According to r²SCAN+D4, (C6H8O2)(Cl2) [P-1] has a formation energy from the elements of -0.29 eV per atom.

At the r²SCAN+rVV10 level, monoclinic LiLu$_{2}$CuTe$_{4}$ [P2$_{1}$/m, #11] shows a formation energy from the elements of -1.20 eV per atom.

At the r²SCAN+U level, orthorhombic NiF$_{3}$ (nickel trifluoride) [Imma, #74] shows a mean atomic volume of 15.0 A^3/atom.

At the PBEsol+D3 level, MgO [Fm-3m] shows a computed direct gap E$_{g}$,dir of 4.816 eV. When it is measured, the band gap is 8.0 eV (probably optical gap).

At the rev-vdW-DF2 level, neutral Li at an interstitial site ($\mathrm{Li_{i}}$) in hexagonal WMoSe$_{2}$Te$_{2}$ [P$\bar{6}$m2, #187] (24-atom supercell) (remark: doubtful) shows a total magnetic moment per cell of 0.254 μB and a maximum local spin moment of 0.074 μB.

At the HSE06 level, scheelite-type thallium(I) perrhenate shows a computed minimum direct band gap of 3.82 eV.

At the r²SCAN+rVV10 level, monoclinic Tl$_{2}$BrCl [P2$_{1}$/m, #11] shows a total magnetic moment per atom of 0.00 μ_B/atom.

According to r2SCAN, trigonal CaTh$_{2}$CN$_{2}$ [P$\bar{3}$m1, #164] has a computed hydrostatic band-gap deformation potential (∂E$_{g}$/∂ ln V) of 4.90 eV, a band gap pressure coefficient of -37.3 meV per GPa and a computed dE_g^dir/d ln V of 4.90 eV.

According to r2SCAN, cubic RuBe$_{2}$Si [Fm$\bar{3}$m, #225] has a density of 5.92 g/cm³, a crystal binding energy relative to isolated atoms of 4.66 eV per atom and a DOS at E$_{F}$ of 0.50 per eV per atom.

At the r²SCAN+rVV10 level, monoclinic Y$_{3}$RuI$_{3}$ [P2$_{1}$/m, #11] shows a total magnetic moment per atom of 0.00 μ_B/atom.

At the PBEsol level, ScGa2AlN4 [Cmmm] shows a computed direct gap E$_{g}$,dir of 0.489 eV.

According to r2SCAN, tetragonal UAsSe [P4/nmm, #129] has a density of 9.37 g/cm³, a formation energy ΔE$_{cp}$ relative to the most competing phases of -77 meV per atom, a crystal binding energy relative to isolated atoms of 4.96 eV per atom and a DOS at E$_{F}$ of 0.54 per eV per atom. Experiment gives it a density of 9.831 g/cm³ (PbFCl type, X-ray diffraction).

According to PBE0, calcite-type aluminum orthoborate has a total magnetic moment per atom of 0.00 μ_B/atom.

According to PBE0, trigonal Li$_{2}$Mg(CO$_{3}$)$_{2}$ [P$\bar{3}$, #147] has a computed minimum direct band gap of 7.84 eV, a density of 2.06 g/cm³ and a formation energy ΔE$_{cp}$ relative to the most competing phases of 47 meV per atom.

According to r²SCAN+U, orthorhombic Li$_{3}$MnFe$_{2}$F$_{12}$ [P2$_{1}$2$_{1}$2, #18] has a formation energy from the elements of -2.86 eV per atom.

According to r²SCAN+U, MgCrVO4 [Imma] has a computed minimum direct band gap of 1.46 eV.

According to AM05, cubic K$_{4}$HI$_{3}$ [Pm$\bar{3}$m, #221] has a formation energy from the elements of -1.29 eV per atom.

According to PBEsol+SOC, YAlN2 [P3m1] has a CBM effective mass of 0.25 m₀.

At the PET-OMAD, Reuss's bound at 300 K (on a structure that the potential relaxed and DFT didn't) level, LiZn3 [Cmcm] shows a MLFF Reuss bound on the bulk modulus at T = 300 K of 62 GPa.

At the HSE06@PBE level, rhombohedral Ga$_{3}$AlO$_{6}$ [R3, #146] (-0.8% isotropic strain within the (0001) plane) shows a computed electronic band gap of 5.33 eV. In the lab, Al0.5Ga1.5O3 (alloy, monoclinic beta, C2/m) shows a band gap of 5.15 eV (film, XPS energy loss onset).

According to rev-vdW-DF2, orthorhombic YThS$_{4}$Br [Pmm2, #25] has a total magnetic moment per atom of 0.00 μ_B/atom.

At the PBEsol level, trigonal BeCdSSe [P3m1, #156] (-1.2% isotropic strain within the (0001) plane) shows an energy difference ΔE with respect to the unstrained lattice of 2.216 meV per atom and a mean in-plane stress σ$_{∥}$ (positive = tensile) of -1.315 GPa.

According to r2SCAN, AlB2-type NbB2 [P6/mmm] (+1% biaxial strain in the (11-20) plane) has a lowest zone-center optical phonon frequency (negative if imaginary) of 401.2 cm-1, a total EPC strength λ of 0.851 and an average distance an electron travels between collisions at 300 K of 6.065 nm. As measured, unstrained NbB2 (P6/mmm) has an electron–phonon coupling constant of 0.36 (polycrystal, by McMillan's formula, McMillan formula from calorimetric Tc and Debye temperature).

According to HSE06, A-type Lu2O3 [P-3m1] has a computed electronic band gap of 5.47 eV. In the lab, Lu2O3 (cubic, Ia-3) shows a band gap of 5.8 eV.